Calculated properties

With DFT (r2SCAN), we obtain for the random-alloy phase of Nb3Se2S2 (P63/m, #176) a mean atomic volume of 21 Å³/atom. With PET-OMAD-S (machine-learned potential), we obtain for Mg1 Se4 Zn3 (Cc, #9) a mean atomic volume of 23 Å³/atom. Measurements on Mo2B (I4/mcm) find a volume of 12.15 Å³/atom (diffraction). Calculations on Mo2B (dimolybdenum boride) (Cmcm, #63) with DFT (r2SCAN) yield a mean atomic volume of 12 Å³/atom. Calculations on Au2 Ge2 La1 (I4/mmm, #139) with PBE0 yield a mean atomic volume of 21 Å³/atom. Calculations on Ag1 Hf1 Zr2 (P4/mmm, #123) with DFT (PBEsol) yield a mean atomic volume of 21 Å³/atom. Calculations on C1 F3 I3 Si1 (C2/m, #12) with rVV10 yield a mean atomic volume of 28 Å³/atom. With DFT (r2SCAN), we obtain for Y3Ir2Zn (P4/mmm) a mean atomic volume of 21 Å³/atom. Calculations on CaSc2Pt3 (P4/mmm) with DFT (r2SCAN) yield a mean atomic volume of 19 Å³/atom. Calculations on Gd2Cu2O2TeS (P4mm) with DFT (r2SCAN) yield a mean atomic volume of 17 Å³/atom. With DFT (r2SCAN), we obtain for Bi1 Ca2 In1 S5 (Cmc21, #36) a mean atomic volume of 24 Å³/atom. With DFT (r2SCAN), we obtain for Mg2 O6 Ti1 Zr1 (C2/m, #12) a mean atomic volume of 11 Å³/atom. With hybrid DFT (HSE06), we obtain for Al1 As2 Ga1 Se1 Zn1 (Pmn21, #31) a mean atomic volume of 23 Å³/atom.